Calculated properties

r²SCAN gives FeRh₂Zn (P4/mmm) a volume per atom of 13.3 Å3/atom. r²SCAN gives La₂Pt₄Zn₃Sn (P4̄m2) a volume per atom of 20.1 Å3/atom. LDA gives GaInAsN (P3m1) a volume per atom of 18.5 Å3/atom. r2SCAN+rVV10 gives RbLiZnTe₂ (I4̄m2) a volume per atom of 29.1 Å3/atom. optB88-vdW gives WCu4Al3 (P4/mmm) a volume per atom of 13.4 Å3/atom. revTPSS predicts that Ca₆SnPbNF (F4̄3m) has a volume per atom of 23.8 Å3/atom. r2SCAN+rVV10 predicts that AgGaNb₂S₅ (P3m1) has a volume per atom of 19.2 Å3/atom. r²SCAN gives Cs₂Cu(SeO₄)₂·4H₂O (P2₁/c) a volume per atom of 13.4 Å3/atom. PBEsol predicts that L10 MnPd (remark: not the ground state) has a volume per atom of 14.5 Å3/atom. Experiment gives it a volume of 14.84 Å³/atom (diffraction). r2SCAN+rVV10 gives a configurationally random alloy of SnS₁.₈₈₉Te₀.₁₁₁ (P3̄m1) a volume per atom of 23.8 Å3/atom. r²SCAN predicts that Sr₂CoO₄ (I4/mmm) has a volume per atom of 12.8 Å3/atom. r2SCAN+rVV10 gives YNi2In4 (I4/mmm) a volume per atom of 19.2 Å3/atom. r²SCAN predicts that CuAl₃ (C2/c) has a volume per atom of 14.7 Å3/atom. r2SCAN+U gives Mn2O3 (Pbca) a volume per atom of 10.6 Å3/atom. In the lab, it shows a volume of 10.44 Å³/atom (diffraction). r²SCAN gives FeCo₂B (Cmcm) a volume per atom of 9.5 Å3/atom. r²SCAN predicts that K₃GeSe₃ (C2/m) has a volume per atom of 31.7 Å3/atom. r²SCAN gives Ti₈C₄N (R3̄m) a volume per atom of 12.2 Å3/atom. LDA gives Ca2SnGeSe4 (P2/m) (-0.75% biaxial strain in the (001) plane) a volume per atom of 24.2 Å3/atom. PBEsol gives Ta4SiC2As (P-6m2) a volume per atom of 13.7 Å3/atom. r2SCAN+rVV10 predicts that AuAlTe2 (P-1) has a volume per atom of 28.9 Å3/atom. HSE06 predicts that Y₆AlGaSe₄ (C2/m) has a volume per atom of 24.7 Å3/atom. MACE-MPA-0 (machine-learned potential) predicts that NaAlSn₂O₆ (R3) has a volume per atom of 11.6 Å3/atom. PBEsol predicts that Sr2Ag3GaSn4 (P-4m2) has a volume per atom of 24.7 Å3/atom. HSE06 predicts that Ba₂SrCaIn₂Sb₂O₁₂ (P1) has a volume per atom of 13.6 Å3/atom. HSE06 predicts that Ir₃Fe₃Cu₂ (Cmmm) (remark: doubtful) has a volume per atom of 13.2 Å3/atom. r²SCAN predicts that Mg3TaPt12 (P4/mmm) has a volume per atom of 15.3 Å3/atom. Tersoff (force field) predicts that SiC (I2₁2₁2₁) (remark: doubtful: it relaxed to a cell whose proportions differ from the given one's by over 8%) has a volume per atom of 11.2 Å3/atom. Measurements on SiC (R3m) find a volume of 10.33 Å³/atom (diffraction). r²SCAN predicts that FeAsS (P2₁/c) has a volume per atom of 14.2 Å3/atom. In experiments on it, the volume is 14.62 Å³/atom (diffraction). r2SCAN+rVV10 predicts that TaS4At (P-1) has a volume per atom of 26.2 Å3/atom. r²SCAN gives Ti₈S₃ (C2/m) a volume per atom of 15.2 Å3/atom. As measured, it has a volume of 15.41 Å³/atom (diffraction). HISS predicts that Ta4AuSiC2 (P-6m2) has a volume per atom of 14.1 Å3/atom. HSE06 predicts that PdGaSn (F-43m) has a volume per atom of 20.0 Å3/atom.